{"compound": "monoclinic MnAlO(PO4)", "space_group": "P2_1/c", "system": "at 600 kelvin", "method": "r2SCAN+U", "phonon thermal conductivity in the a direction inside one 100 nm grain [W m⁻¹ K⁻¹]": 1.9, "lattice thermal conductivity along the b axis within a single 100 nm grain [W m⁻¹ K⁻¹]": 2.2, "intragranular κ_lat along the c axis (grain size 100 nm) [W m⁻¹ K⁻¹]": 2.5}
{"compound": "reidite (ZrSiO4)", "system": "at 10 gigapascals", "method": "DFT (r2SCAN)", "dilatation ΔV/V [%]": -3.686}
{"compound": "orthorhombic SiC", "space_group": "Imm2", "system": "at 8 gigapascals", "method": "DFT (PBEsol)", "remark": "without LO-TO splitting", "highest-frequency Γ mode without LO–TO splitting [1/cm]": 971, "experiment": "SiC (3-layer polytype, F-43m) at ambient pressure: highest zone-centre phonon = 795 cm⁻¹ (Raman)"}
{"compound": "rhombohedral CdZnSSe", "space_group": "R3m", "method": "DFT (r2SCAN)", "minimum optical phonon frequency ω_min at the Γ point (imaginary modes negative) [1/cm]": 28.39}
{"compound": "CaAu2GaGe", "space_group": "P4/nmm", "method": "DFT (r2SCAN)", "Vzz(Ca) [×10²¹ V/m²]": 0.84, "EFG asymmetry parameter η at the Ca site": 0.00, "magnitude of the Ca quadrupole coupling constant [MHz]": 0.826, "highest NQR transition frequency for Ca [MHz]": 0.177, "Vzz(Ga) [×10²¹ V/m²]": -1.93, "EFG asymmetry parameter η at the Ga site": 0.00}
{"compound": "tetragonal Fe5Si (101)", "space_group": "P4/mmm", "system": "thickness t = 10.6 Å", "method": "hybrid DFT (HSE06)", "magnetization M [μB per atom]": 2.32}
{"compound": "trigonal AgCuF6", "space_group": "P312", "method": "DFT (r2SCAN)", "ΔHf [eV per atom]": -1.34}
{"compound": "Co3(BO3)2", "space_group": "Pnnm", "method": "r2SCAN+U", "ΔHf [eV per atom]": -1.93}
{"compound": "FeNbN", "space_group": "P4/nmm", "method": "DFT (r2SCAN)", "iron 3d density of states at the Fermi energy per eV per iron atom": 0.35, "niobium 4d density of states at the Fermi energy per eV per niobium atom": 0.36, "nitrogen 2p density of states at the Fermi energy per eV per nitrogen atom": 0.069}
{"compound": "BeAm2Si2O7", "space_group": "P-421m", "method": "DFT (r2SCAN)", "formation energy relative to the convex hull [meV per atom]": 38, "cohesive energy per atom [eV per atom]": 6.17, "crystallographic density Dx [g cm⁻³]": 7.26, "heat of formation with spin-orbit effects included [eV per atom]": -2.999}
{"compound": "HfPdGa", "space_group": "P-62c", "method": "DFT (r2SCAN)", "stiffness coefficient c11 [GPa]": 255, "stiffness coefficient c12 [GPa]": 111, "stiffness coefficient c13 [GPa]": 121, "stiffness coefficient c33 [GPa]": 211, "stiffness coefficient c44 [GPa]": 89.2}
{"compound": "KH", "space_group": "Fm-3m", "method": "PBE0", "lattice parameter a [Å]": 5.673, "experiment": "a = 5.704 Å (293 K, synchrotron powder XRD)"}
{"compound": "trigonal InGa7Te3Se5", "space_group": "P3m1", "system": "biaxially strained by +3% in the (0001) plane", "method": "HSE06+D3", "lattice parameter a [Å]": 4.025, "cell parameter along the c axis [Å]": 32.97, "crystallographic density Dx [g cm⁻³]": 4.957, "mean nearest-neighbor separation [Å]": 2.543, "smallest first-neighbour distance of selenium [Å]": 2.540, "largest Se–ligand distance in the first coordination shell [Å]": 2.547}
{"compound": "monoclinic Zn3PI2Br", "space_group": "Pm", "method": "r2SCAN + spin-orbit coupling", "VB spin splitting [meV]": 0.00, "valence-band spin-splitting coefficient α [eV Å]": 0.07, "conduction-band spin splitting [meV]": 0.00, "spin-splitting coefficient αCB [eV Å]": 0.06}
{"compound": "tetragonal CuAu5Zn4", "space_group": "P4/mmm", "method": "DFT (r2SCAN)", "copper 3d density of states at the Fermi energy per eV per copper atom": 0.10, "gold 5d density of states at the Fermi energy per eV per gold atom": 0.062, "zinc 3d density of states at the Fermi energy per eV per zinc atom": 0.005}
{"compound": "trigonal Zr3NbSn2C2", "space_group": "P3m1", "method": "DFT (r2SCAN)", "Vzz(Nb) [×10²¹ V/m²]": 0.38, "EFG asymmetry parameter η at the Nb site": 0.00, "magnitude of the Nb quadrupole coupling constant [MHz]": 2.92, "highest NQR transition frequency for Nb [MHz]": 0.486}
{"compound": "tetragonal Ca2PtZn3Ga4", "space_group": "P-4m2", "method": "DFT (r2SCAN)", "free-carrier plasma frequency [eV]": 5.88, "Fermi-surface rms average of vF [×10⁵ m/s]": 8.02, "resistivity–mean free path product (ρλ) [×10⁻¹⁶ Ω m²]": 11.8, "smallest intraband plasma frequency [eV]": 4.64, "ωp,max [eV]": 6.41, "best-axis ρλ [×10⁻¹⁶ Ω m²]": 9.94}
{"compound": "monoclinic Cs4YI7", "space_group": "C2/m", "method": "r2SCAN+rVV10", "formation energy relative to the convex hull [meV per atom]": 66, "cohesive energy per atom [eV per atom]": 3.18, "crystallographic density Dx [g cm⁻³]": 4.06, "heat of formation with spin-orbit effects included [eV per atom]": -1.697}
{"compound": "triclinic C30H10Eu4O26", "space_group": "P-1", "method": "hybrid DFT (HSE06)", "calculated energy band gap [eV]": 2.18}
{"compound": "orthorhombic Ce2S3F", "space_group": "Ibam", "method": "DFT (r2SCAN)", "number of electrons in occupied 2p states per F atom": 5.5, "centre of gravity of the occupied F 2p states with respect to the Fermi energy [eV]": -5.19}
{"compound": "Mg2Cd2SSe3", "space_group": "P3m1", "system": "+2% biaxial strain in the (11-20) plane", "method": "DFT (r2SCAN)", "minimum optical phonon frequency ω_min at the Γ point (imaginary modes negative) [1/cm]": 32.07, "relative permittivity εr (electronic contribution, averaged over directions)": 5.017, "n_avg (long-wavelength limit, mean over directions)": 2.240}
{"compound": "rhombohedral BaSrPdGa", "space_group": "R3m", "system": "at 2 gigapascals", "method": "PET-OMAD-S (machine-learned potential)", "minimum optical phonon frequency ω_min at the Γ point (imaginary modes negative) [1/cm]": 49.89}
{"compound": "Cs2Pb2UTe6", "space_group": "C2/m", "method": "r2SCAN+rVV10 shifted to the HSE06 gap", "long-wavelength index of refraction": 2.83, "high-frequency relative permittivity": 8.01, "real part of the complex refractive index at 589 nm": 3.35, "long-wavelength birefringence": 0.517, "birefringence value (Δn) at λ = 589 nm": 0.947, "direct absorption onset at α = 1 μm⁻¹ [eV]": 1.69}
{"compound": "CF-type CaAl2O4", "system": "at 16 gigapascals", "method": "hybrid DFT (HSE06)", "electron effective mass [m_e]": 0.77}